zinc azide (space group P2₁/c), O incorporated on the N sublattice (ON), defect on 4e at 0.16, 0.54, 0.67, at the chemical potentials of the phases the host would decompose to; r2SCAN+rVV10 with HSE06 band edges; E_form (EF at midgap) 1.16 eV
Sr₄Fe₆O₁₃ (space group Iba2); r2SCAN+U; cell volume per atom 12.7 A^3/atom; vs lab value: volume 12.73 Å³/atom (diffraction)
KBa₂AcO₄ (space group P2/m); r²SCAN; theoretical bandgap energy 2.24 eV
Nb₇Ru (space group I4/mmm); GGA-PBEsol; cell volume per atom 16.9 A^3/atom
CuAg₁₂Au₃ (space group P4/mmm); r²SCAN; n(Cu 3d) per atom summed over filled states 9.8; band center ε_3d − EF of occupied Cu states -2.38 eV; n(Ag 4d) per atom summed over filled states 9.9; band center ε_4d − EF of occupied Ag states -4.76 eV; n(Au 5d) per atom summed over filled states 9.8; band center ε_5d − EF of occupied Au states -4.34 eV
ordered K₁.₅Li₀.₅USe₃ (space group C2/m); r2SCAN+rVV10; mean K Bader volume 21.4 Å³; mean Li Bader volume 4.4 Å³; mean U Bader volume 20.9 Å³; mean Se Bader volume 38.9 Å³
YTe₂S (space group Cmcm); phonons alone in r2SCAN, at 300 K; electronic mean free path ℓ at T = 300 K calculated with r²SCAN 11.9 nm
AgAu₅Ga₂ (space group Immm); r²SCAN; electric field gradient Vzz at Ag 3.73 ×10²¹ V/m²; Ag quadrupolar asymmetry parameter ηQ 0.38; electric field gradient Vzz at Ga 9.23 ×10²¹ V/m²; Ga quadrupolar asymmetry parameter ηQ 0.20; Ga quadrupolar coupling magnitude 38.2 MHz; highest-frequency Ga NQR line 19.2 MHz
RhCu₂In (space group P4/mmm), uniaxial strain ∥ [001]: -1.2%; HSE; frequency of the lowest Γ-point optical mode (negative values denote imaginary frequencies) 125.4 cm⁻¹
Mg on AlSb(110); r2SCAN with HSE06 band edges (remark: this method failed a lab check: a barrier's change between two contacts on one III–V crystal; this method failed a lab check: a barrier's change between two nitrides or other such compounds on Si or Ge); n-type Schottky barrier 0.82 eV; p-type Schottky barrier 0.75 eV
I4/mcm KInTe2(100) on I-42m Cu2CdSnTe4(101); r2SCAN+rVV10 with HSE06 band edges; valence-band offset (KInTe₂ minus Cu₂CdSnTe₄) -0.97 eV; conduction-band offset (KInTe₂ minus Cu₂CdSnTe₄) 0.13 eV
C₁₃H₁₃F₃N₂O₂ (space group P1̄); r2SCAN+rVV10; distance to the convex hull 278 meV per atom; cohesive energy Ec 4.88 eV/atom; volumetric mass density 1.57 g/cc
C4H14ClErO9 (space group C2/c); r2SCAN+rVV10; single-crystal elastic constant C46 7.2 GPa
ZrRhSb (space group F-43m); r2SCAN + SOC (remark: The undoped crystal's own electrons and holes change the coefficient by 10 μV/K or more up to 10¹⁸ per cm³ at 900 K, and the second set's often at heavier doping and lower temperature too. Those values hang on the gap, and on giving electrons and holes the same relaxation time. HSE06 gives these bands a gap of 1.49 eV); 600 K intrinsic carrier concentration 1.3e+15 per cm³; 900 K intrinsic carrier concentration 1.4e+17 per cm³
LaBO₃(100) covered by TaO₂(100), fit 4; r2SCAN+rVV10; minimum distance across the interface d_min 2.08 angstrom; interfacial dipole energy 1.62 eV
Tl₂HgPuCl₆ (space group R3); r2SCAN+rVV10; on-site magnetic moment m_Pu 3.86 μ_B
CaGa8 (space group I4/mmm); r²SCAN; R at λ = 450 nm 85 %; R at λ = 550 nm 84 %; R at λ = 633 nm 83 %; R at λ = 650 nm 83 %
P4/mmm CoPt(101) on F-43m BAs(110); r2SCAN+rVV10 (remark: this method failed a lab check: work of separation); ideal work of separation (W_sep) 2.62 J/m^2
RuSbO₄ (space group P2/c); r²SCAN; distance to the convex hull 79 meV per atom; cohesive energy Ec 4.64 eV/atom; volumetric mass density 7.10 g/cc; SOC-corrected formation energy -1.270 eV/atom
K₃EuF₇ (space group Cm); HSE; theoretical direct gap Eg^dir 1.22 eV
Ba₆RhN₂Br₃ (space group C2/m); HSE; theoretical bandgap energy 1.84 eV
Sc₆Sn₂Ge (space group P6̄2m); r²SCAN; density of states at the Fermi energy 0.40 per eV per atom
vanadium pentoxide (space group Pnma), H interstitial (Hᵢ), Δμ from equilibrium with the host's decomposition products; r2SCAN+rVV10 with HSE06 band edges; defect formation energy of the +1 charge state for EF at the valence band edge -2.41 eV; defect formation energy of the 0 charge state for EF at the valence band edge 0.29 eV
Al2SiTe (space group I-42d); r2SCAN + SOC (remark: The undoped crystal's own electrons and holes change the coefficient by 10 μV/K or more up to 10¹⁸ per cm³ at 900 K, and the second set's often at heavier doping and lower temperature too. Those values hang on the gap, and on giving electrons and holes the same relaxation time. r2SCAN usually makes a gap too narrow. HSE06 gives these bands a gap of 1.45 eV); Seebeck coefficient S of the undoped material at 600 K -136 uV/K; Seebeck coefficient S of the undoped material at 900 K -81 uV/K
BaNiSi₃ (space group I4mm); r²SCAN; absorptive part of the interband relative permittivity at 0.5 eV 59; absorptive part of the interband relative permittivity at 0.75 eV 37; absorptive part of the interband relative permittivity at 1 eV 35; absorptive part of the interband relative permittivity at 1.25 eV 20; absorptive part of the interband relative permittivity at 1.5 eV 14; absorptive part of the interband relative permittivity at 2 eV 15
SrB2S4 (space group Cc); r²SCAN; shear modulus μ 19.7 GPa; elastic modulus 50.2 GPa; transverse contraction ratio 0.28; volumetric mass density 2.79 g/cc; bulk modulus 34.5 GPa; elastic anisotropy index Aᵁ 1.4
ZrS₂(0001) on a BaSnF₆(112̄0) substrate; r2SCAN+rVV10 with HSE06 band edges; valence-band offset (ZrS₂ minus BaSnF₆) 4.13 eV; conduction-band offset (ZrS₂ minus BaSnF₆) -1.95 eV
Ba2MgCd3Ge4 (space group C222); r²SCAN; frequency of the lowest Γ-point optical mode (negative values denote imaginary frequencies) 40.57 cm⁻¹
half-Heusler MnIrSn; PET-OMATPES (a learned potential that was trained on r2SCAN), at its own relaxed structure and not DFT's; cell volume per atom 19.5 A^3/atom; vs lab value: volume 19.69 Å³/atom (diffraction)
BaGaSb (space group P3m1); r2SCAN+rVV10; CBM effective mass 0.26 m_e
Mn₂AuN (space group P6₃/mmc); r²SCAN; theoretical band gap including spin-orbit coupling 0.00 eV
Sc₃Sb₂Te (space group P6₃/mmc); r2SCAN+rVV10; absorptive part of the interband relative permittivity at 0.5 eV 34; absorptive part of the interband relative permittivity at 0.75 eV 21; absorptive part of the interband relative permittivity at 1 eV 13; absorptive part of the interband relative permittivity at 1.25 eV 10; absorptive part of the interband relative permittivity at 1.5 eV 8.9; absorptive part of the interband relative permittivity at 2 eV 9.6